DFT results

Compound & Space group & System & Theory & Remark & Result & experiment \\
\hline
vysotskite (palladium monosulfide) & - & +2.4% [100] uniaxial strain, lateral dimensions fixed & r²SCAN0 & - & calculated smallest direct gap 1.909 eV & unstrained PdS (P42/m): band gap 1.6 eV \\
Hf3Zn4Ga2 & C2/m & - & DFT (r2SCAN) & - & imaginary part of the dielectric constant due to interband transitions at 3 eV 13; imaginary part of the dielectric constant due to interband transitions at 5 eV 13 & - \\
zinc polonide & F-43m & - & r²SCAN+rVV10 shifted to the HSE06 gap & - & direct absorption coefficient at 589 nm 9.2 per μm; maximum theoretical PV efficiency for a 0.5-micrometer-thick absorber (direct absorption only) 15.4 % & - \\
AuSeO3 & P-1 & p-type transport & HSE06+SOC & - & S at carrier concentration 1e+18 cm⁻³ and T = 900 K 766 μV/K; S at carrier concentration 1e+19 cm⁻³ and T = 900 K 567 μV/K; S at carrier concentration 1e+20 cm⁻³ and T = 900 K 369 μV/K; S at carrier concentration 1e+21 cm⁻³ and T = 900 K 171 μV/K & - \\
Ra2B5O9I & Pnn2 & substitutional Be on the B site, Wyckoff 4c, x = 0.18, y = 0.3, z = 0.5, in the chemical potential limit that most favors the defect & r²SCAN with HSE06 band edges & further charges may be stable & formation energy at the VBM for charge state 0 1.77 eV; formation energy at the VBM for charge state -1 3.51 eV & - \\
V2WIn & P4/mmm & - & DFT (r2SCAN) & - & DOS within ~0.2 eV of EF 0.945 states/eV per atom; Fermi velocity averaged over the Fermi surface 2.285 10⁵ m/s; VRH shear modulus G 82.74 GPa; aggregate Young's modulus Y (VRH) 213.1 GPa; C11 251.6 GPa; C12 135.4 GPa & - \\
CuZn2GaS4 & I-42m & substitutional N on the S site, under the most favorable growth conditions for the defect & r²SCAN with HSE06 band edges & further charges may be stable & formation energy at the VBM for charge state 0 2.46 eV; formation energy at the VBM for charge state -1 3.12 eV & - \\
ZnO(000-1) contacted by Li & - & - & r²SCAN with HSE06 band edges & this method failed its lab check & Schottky barrier height for electrons -0.32 eV; Schottky barrier height for holes 2.82 eV & - \\
Ta4AlC3 & P63/mmc & - & BEEF-vdW & - & formation energy from the elements -0.5 eV/atom & - \\
BaMg2O3 & Immm & interstitial He & DFT (r2SCAN) & - & He binding energy (one added atom) -1.50 eV; effective volume of one added helium atom 4.8 Å3; change in total cell magnetisation on addition of one helium atom 0.00 μ_B & - \\
KNb3O8 & Cmcm & - & DFT (r2SCAN) & - & average volume per atom 15 A^3/atom & volume 14.91 Å³/atom (diffraction) \\
CuScSnTe3 & C2/m & - & r²SCAN+rVV10 & - & formation energy from the elements -0.6 eV/atom & - \\
C6H4KN3O3S & P212121 & - & r²SCAN+rVV10 & - & principal component of the electric field gradient at the potassium site 2.88 ×10²¹ V/m²; K quadrupolar asymmetry parameter ηQ 0.71; K quadrupolar coupling magnitude 4.20 MHz; max. NQR freq. (K) 2.27 MHz; principal component of the electric field gradient at the sulfur site -0.35 ×10²¹ V/m²; S quadrupolar asymmetry parameter ηQ 0.49 & - \\
wurtz-stannite Ag2CdSiS4 & - & under biaxial strain of +2.4% in the (010) plane & DFT-PBEsol & - & average volume per atom 22 A^3/atom & - \\
CoPtCu6 & P-6m2 & - & hybrid DFT (HSE06) & - & compression modulus 143 GPa & - \\
Tl2BiSbO8 & Immm & - & DFT-PBEsol & - & formation energy from the elements -1.0 eV/atom & - \\
3R-MoSeS & R3m & F on S's site, in the growth that favours it most & r²SCAN+rVV10 with HSE06 band edges & - & formation energy at the VBM for charge state +1 0.72 eV; formation energy at the VBM for charge state 0 1.50 eV; formation energy at the VBM for charge state -1 2.78 eV & - \\
(001) Sr2Cr3O8 surface & P-1 & top layer Sr, then 4 O & r²SCAN+U & - & calculated Eg(surface) 0.60 eV & - \\
an amorphous solid of 62.5% Al2O3, 37.5% P2O5 by moles & - & - & r²SCAN+rVV10 & a learned potential made the glass & Cahill minimum lattice thermal conductivity at 300 K 1.2 W/(m·K); high-temperature minimum thermal conductivity (Cahill model) 1.4 W/(m·K); speed of sound (longitudinal) 6.25 km s⁻¹; vT 3.60 km s⁻¹ & - \\
Ba6Se3TeS2 & C2/m & - & AM05 & doubtful & me* 0.43 m_e & - \\
Ra2La2MnW2O12 & R-3m & - & r²SCAN+U & - & W–O nearest-neighbor distance 1.85 Å; Mn–O nearest-neighbor distance 2.10 Å; La–O nearest-neighbor distance 2.59 Å; Ra–O nearest-neighbor distance 2.90 Å & - \\
K3LuCl6 & R-3 & - & r²SCAN+SOC & - & r²SCAN energy gap with spin-orbit interaction 5.96 eV & - \\
Ga4SSeTe4 & R3m & constrained to the Sb4SSeTe4 lattice & r²SCAN+rVV10 & - & mean distance to the closest neighbouring atom 2.779 Å; mean bond length between the Ga site and its 6 nearest neighbours 2.864 Å & - \\
FeB4 & Pnnm & - & DFT (r2SCAN) & - & magnetic moment 0.0 μ_B/atom & - \\